* VRhPdCu (P4mm): r²SCAN enthalpy of formation -0.2 eV atom⁻¹
* Au<sub>5</sub>InP (P4/mmm): HSE06 (remark: doubtful: it includes the strain energy of another functional's geometry) enthalpy of formation 0.1 eV atom⁻¹
* In2PAs (R-3m): r2SCAN+D3(BJ) (remark: doubtful: it includes the strain energy of another functional's geometry) enthalpy of formation -0.2 eV atom⁻¹
* Y<sub>3</sub>ZnNiCuAl<sub>3</sub> (P-6): optB86b-vdW enthalpy of formation -0.6 eV atom⁻¹
* In3AlN3As (Pm): r²SCAN enthalpy of formation -0.3 eV atom⁻¹
* Sr<sub>2</sub>PdPt<sub>3</sub>Sn<sub>4</sub> (P-4m2): r²SCAN enthalpy of formation -0.8 eV atom⁻¹
* Sn<sub>2</sub>TiSe<sub>4</sub>S<sub>2</sub> (C2/m): r2SCAN+D3(BJ) enthalpy of formation -0.7 eV atom⁻¹
* orthorhombic NdFeO<sub>3</sub>: revPBE+D3 enthalpy of formation -2.3 eV atom⁻¹ [experiment: formation enthalpy -1358 kJ/mol (298.15 K, solid-state electrochemical cells and DSC)]
* CsCuRu2O8 (R-3): r2SCAN+U enthalpy of formation -1.1 eV atom⁻¹
* SrPtPb (P2<sub>1</sub>3): BEEF-vdW enthalpy of formation -0.6 eV atom⁻¹
* SrMgNBr (R-3m): WC (remark: doubtful: it includes the strain energy of another functional's geometry) enthalpy of formation -1.2 eV atom⁻¹
* AlB2-type ZrB<sub>2</sub> (P6/mmm): PBE+D3 enthalpy of formation -1.1 eV atom⁻¹ [experiment: formation enthalpy -324 kJ/mol (298 K)]
* SrMg<sub>2</sub>Rh (R3m): GGA-PBEsol enthalpy of formation -0.2 eV atom⁻¹
* Ti2ReHg (P4/mmm): r²SCAN enthalpy of formation -0.3 eV atom⁻¹
* Ir6Pb5Ge (R32): GGA-PBEsol enthalpy of formation 0.2 eV atom⁻¹
* SnCdSSe (Pmmn): HSE06 (remark: doubtful: it includes the strain energy of another functional's geometry) enthalpy of formation -0.5 eV atom⁻¹
* SnIrTeSe<sub>6</sub> (P-31m): r2SCAN+rVV10 enthalpy of formation -0.3 eV atom⁻¹
* YTiAu<sub>4</sub> (P4/mmm): r²SCAN enthalpy of formation -0.7 eV atom⁻¹
* U<sub>4</sub>B<sub>3</sub>C<sub>5</sub> (Pmm2): GGA-PBEsol enthalpy of formation -0.4 eV atom⁻¹
* K2Sc(CO3)(PO4) (P21/m): r²SCAN enthalpy of formation -2.5 eV atom⁻¹
* Ra<sub>3</sub>PbO<sub>4</sub> (C2/m): r²SCAN enthalpy of formation -2.3 eV atom⁻¹
* La2PtGa3 (Pmm2): r²SCAN enthalpy of formation -0.9 eV atom⁻¹
* Zr<sub>2</sub>Ni<sub>3</sub>CuGa<sub>2</sub> (P3m1): SevenNet-0 (machine-learned potential) enthalpy of formation -0.5 eV atom⁻¹
* ZrTiCo (P2<sub>1</sub>/m): r²SCAN enthalpy of formation -0.1 eV atom⁻¹